CsCl-type PdCa [Pm-3m] / DFT (LDA) / density of states N(E) averaged over approximately E_F ± 0.2 eV: 0.384 states/eV per atom / Fermi-surface average of v_F: 6.291 10⁵ m/s / Drude ħω_p (rms average over x, y and z): 4.652 eV / orientation-averaged ρλ product: 16.82 10⁻¹⁶ Ω m² / Voigt–Reuss–Hill shear modulus: 23.77 GPa / modulus of elasticity (Hill average): 64.39 GPa
antifluorite Ir2P / DFT-PBE / density of states N(E) averaged over approximately E_F ± 0.2 eV: 0.305 states/eV per atom / Fermi-surface average of v_F: 9.763 10⁵ m/s
δ′-NbN [P63/mmc] / DFT (r2SCAN) / density of states N(E) averaged over approximately E_F ± 0.2 eV: 0.174 states/eV per atom / Fermi-surface average of v_F: 4.590 10⁵ m/s
orthorhombic MoPt2 [Immm, no. 71] / optB88-vdW / density of states N(E) averaged over approximately E_F ± 0.2 eV: 0.597 states/eV per atom / Fermi-surface average of v_F: 5.501 10⁵ m/s
body-centered cubic V / DFT-PBEsol / density of states N(E) averaged over approximately E_F ± 0.2 eV: 1.701 states/eV per atom / Fermi-surface average of v_F: 4.104 10⁵ m/s / Voigt–Reuss–Hill shear modulus: 36.97 GPa / modulus of elasticity (Hill average): 104.4 GPa / elastic modulus C11: 294.8 GPa / elastic modulus C12: 149.6 GPa; vs experiment: shear modulus = 46.4 GPa, Young's modulus = 127.6 GPa (A2), C11 = 228 GPa (cubic, single crystal, 293 K), C12 = 118.7 GPa (bcc, single crystal, 298 K)
monoclinic VCrH [Cm, no. 8], +1.5% (001) biaxial strain / DFT-PBE / density of states N(E) averaged over approximately E_F ± 0.2 eV: 0.615 states/eV per atom / Fermi-surface average of v_F: 2.913 10⁵ m/s / strain energy E_s: 3.501 meV/atom / mean in-plane stress (negative in compression): 4.364 GPa
rhombohedral WGeC2 [R3m, no. 160], same cell size and shape as WSiC2 / LAK / density of states N(E) averaged over approximately E_F ± 0.2 eV: 0.314 states/eV per atom / Fermi-surface average of v_F: 4.390 10⁵ m/s
tetragonal MgAu [P4/nmm, no. 129], same cell size and shape as TiAu / DFT (r2SCAN) / density of states N(E) averaged over approximately E_F ± 0.2 eV: 0.297 states/eV per atom / Fermi-surface average of v_F: 10.03 10⁵ m/s / Drude ħω_p (rms average over x, y and z): 8.047 eV / in-plane Drude plasma frequency: 8.291 eV / Drude ħω_p (c-axis component): 7.535 eV / orientation-averaged ρλ product: 9.192 10⁻¹⁶ Ω m²
TaNb2CN2 [P-6m2] / DFT-PBEsol / density of states N(E) averaged over approximately E_F ± 0.2 eV: 0.405 states/eV per atom / Voigt–Reuss–Hill shear modulus: 206.4 GPa / modulus of elasticity (Hill average): 511.2 GPa / elastic modulus C11: 587.9 GPa / elastic modulus C12: 207.2 GPa / elastic modulus C13: 132.8 GPa
rock-salt NbC [Fm-3m] / DFT (r2SCAN) / density of states N(E) averaged over approximately E_F ± 0.2 eV: 0.352 states/eV per atom / Fermi-surface average of v_F: 8.493 10⁵ m/s / Drude ħω_p (rms average over x, y and z): 7.660 eV / orientation-averaged ρλ product: 7.158 10⁻¹⁶ Ω m²
cubic TaWMoRh [F-43m, no. 216] / WC / density of states N(E) averaged over approximately E_F ± 0.2 eV: 1.214 states/eV per atom / Fermi-surface average of v_F: 3.154 10⁵ m/s
Mo, under +1.5% shear between [001] and [110] / DFT-PBEsol / density of states N(E) averaged over approximately E_F ± 0.2 eV: 0.620 states/eV per atom / Fermi-surface average of v_F: 7.981 10⁵ m/s / Drude ħω_p (rms average over x, y and z): 8.822 eV / orientation-averaged ρλ product: 5.882 10⁻¹⁶ Ω m² / τ: 1.772 GPa; vs experiment: Mo (Im-3m): product of resistivity and mean free path = 6.2 10⁻¹⁶ Ω m² (film, 295 K, by Fuchs' model, Fuchs-Sondheimer fit of resistivity against thickness); unstrained Mo (Im-3m): plasma energy = 7.2 eV (295 K, Drude fit)